First-principles data

AgBi11In20Se48 (P1) by r²SCAN+rVV10 -> density 6.19 g/cm³, energy above competing phases 88 meV/atom, cohesive energy 3.16 eV/atom
CaLaGa3S7 (P21), Ho on Ca's site by r²SCAN with HSE06 band edges (remark: 4f levels left out) -> transition level above valence band (+1/-1) 2.71 eV, transition level below conduction band (+1/-1) 0.62 eV
BeCl2·4H2O (P2_1/c, #14) by r²SCAN+rVV10 -> computed band gap 5.93 eV
BaSrO2 (P4/mmm) by rigid-ion Morse (force field) (remark: doubtful: the cell and its end members may not have kept one structure) -> energy of mixing from BaO and SrO in the Fm-3m structure 38.45 meV/atom
CaSi7N10 (Pc, #7) by r2SCAN -> bulk modulus 165 GPa
CoPt3Cu2 (Pmm2) by HSE06 (remark: doubtful: it includes the strain energy of another functional's geometry) -> formation energy -0.16 eV/atom
MgSc2O4 (Fd-3m) by r²SCAN + SOC -> valence split off energy 0.035 eV, valence spin splitting 0.00 meV, valence spin splitting coefficient α 0.00 eV Å, conduction spin splitting 0.00 meV, conduction spin splitting coefficient α 0.00 eV Å
K2Cu3P4O12F4 (P2_1/c, #14) by r2SCAN -> elastic constant (C46) 1.7 GPa
RbCaBr3 (Pnma, #62), electron carriers by r²SCAN + SOC -> Seebeck coefficient at 600 K (doping 1e+18 per cm³) -489 μV/K, Seebeck coefficient at 600 K (doping 1e+19 per cm³) -300 μV/K, Seebeck coefficient at 600 K (doping 1e+20 per cm³) -171 μV/K, Seebeck coefficient at 600 K (doping 1e+21 per cm³) -107 μV/K
TaCu5 (P4/mmm, #123) by r2SCAN -> shear modulus 48.1 GPa, Young's modulus 132 GPa, Poisson ratio 0.37, density 10.9 g/cm³, hydrostatic bulk modulus 169 GPa, universal anisotropy index 5.1
AcMnOTe2 (C2/m) by r2SCAN -> sizes of spin moments (with spin-orbit coupling, Mn) 3.93 μB, net spin moment (with spin-orbit coupling) 4.15 μB per formula unit
ThMo2Ge2C (P4/mbm, #127) by r²SCAN+rVV10 -> volume 16.6 Å³/atom
LiScSn2O6 (R3, #146) by rigid-ion Morse (force field) -> lowest optical phonon at the zone centre (negative if imaginary) 161.9 cm⁻¹
Na6HgBr6Cl2 (Fm-3m, #225) by r²SCAN+rVV10 -> formation energy -1.63 eV/atom
amorphous Nb2O5, H on O's site, mean over sites, Fermi level at the valence band's top, against H2 molecules and O2 molecules by HSE06 (remark: this method failed its lab check; a learned potential made the glass; the carrier often lies away from the defect) -> formation energy (charge -1) 8.07 eV
Pt5TiGe3 (Amm2, #38), lattice parameters set to Pt5NiGe3 values by r2SCAN -> density of states within about 0.2 eV of the Fermi level 0.534 states/eV per atom
Ti2Ru3As2 (R3m, #160) by r²SCAN + SOC (remark: The undoped crystal's own electrons and holes change the coefficient by 10 μV/K or more up to 10¹⁸ per cm³ at 600 K and up to 10¹⁹ at 900 K, and the second set's often at heavier doping and lower temperature too. Those values hang on the gap, and on giving electrons and holes the same relaxation time. r2SCAN usually makes a gap too narrow. HSE06 gives these bands a gap of 0.86 eV) -> undoped conductivity over relaxation time (a, 300 K) 9.6e-05 ×10¹⁸ per Ω m s, undoped conductivity over relaxation time (a, 600 K) 0.055 ×10¹⁸ per Ω m s, undoped conductivity over relaxation time (a, 900 K) 0.65 ×10¹⁸ per Ω m s, undoped conductivity over relaxation time (c, 300 K) 7.7e-05 ×10¹⁸ per Ω m s, undoped conductivity over relaxation time (c, 600 K) 0.047 ×10¹⁸ per Ω m s, undoped conductivity over relaxation time (c, 900 K) 0.53 ×10¹⁸ per Ω m s
Ba2AlAsSe5 (Pnma, #62) by r²SCAN+rVV10 -> electrons per atom (filled shells, Se 4p) 4.9, band centre from the valence band top (filled shells, Se 4p) -1.56 eV
Ba9La2S12 (C2/m, #12) by r²SCAN+rVV10 -> electron density of states mass 1.3 m_e, effective density of conduction states at 300 K 3.7e+19 per cm³, distance to the next conduction band 0.31 eV, hole mass 4.0 m_e, hole density of states mass 3.4 m_e, effective density of valence states at 300 K 1.6e+20 per cm³
YBiCu2O2Se2 (P4mm, #99) by r2SCAN -> electron effective mass 0.23 m_e
TeF4 (P2_12_12_1, #19) by r²SCAN+rVV10 -> volume 14.2 Å³/atom [lab value: volume = 16.07 Å³/atom (diffraction)]
Sr2Mn2SnO8 (C2/m, #12) by r2SCAN -> magnetic moment 0.46 μB/atom
Sc2Se2Te (Immm, #71), biaxial ε∥ = -1%, (001) plane by r²SCAN0 -> computed band gap 2.23 eV
SrAgBiF6 (P4_2nm, #102) by HSE06 -> electronic permittivity 2.37, refractive index 1.54, birefringence 0.047, reflectance below the gap 0.045, electronic polarisability 12.5 Å³ per formula unit
SiS (Cmcm, #63) by B3LYP -> computed least direct gap 1.58 eV, density 1.31 g/cm³, energy above competing phases 83 meV/atom [lab value: SiS (phase not stated): density = 1.85 g/cm³]
Ba3Mn2NbO9 (C2/m, #12) by r²SCAN+U shifted to the HSE06 gap -> computed onset above band gap 0.08 eV, onset of direct absorption at 10 per μm 1.91 eV, efficiency of an ideal solar cell 0.5 μm thick by direct absorption 25.3 %
LaAs2 (P2_1/c, #14), holes by HSE06 + SOC -> Seebeck coefficient at 900 K (doping 1e+18 per cm³) -1 μV/K, Seebeck coefficient at 900 K (doping 1e+19 per cm³) 151 μV/K, Seebeck coefficient at 900 K (doping 1e+20 per cm³) 210 μV/K, Seebeck coefficient at 900 K (doping 1e+21 per cm³) 82 μV/K
MnSnO4 (I4_1md, #109) by r²SCAN+U -> mean Bader charge (Mn) 2.06 e, mean Bader charge (Sn) 2.63 e, mean Bader charge (O) -1.17 e
YRhGe2 (Immm, #71) by r2SCAN -> resistivity rise at 300 K 0.35 % per K, resistivity at 77 K 6.4 μΩ cm, resistivity of 8nm wire along best of three axes at 300 K 23 μΩ cm, current weighted mean free path at 300 K 7.8 nm, Drude lifetime at 300 K 13 fs, electronic thermal conductivity by Wiedemann Franz at 300 K 20 W/(m K)
MoPt12In3 (P4/mmm, #123) by r2SCAN -> mean Bader basin volume (Mo) 12.2 Å³, mean Bader basin volume (Pt) 17.0 Å³, mean Bader basin volume (In) 12.9 Å³
C10H17IO5 (P2_1, #4) by r²SCAN+rVV10 -> mean Bader charge (C) 0.43 e, mean Bader charge (H) 0.08 e, mean Bader charge (O) -1.13 e, mean Bader charge (I) 0.03 e
L12 FePd3 by SevenNet-l3i5 (machine-learned potential) -> highest zone-centre vibration of the computed cell 226.1 cm⁻¹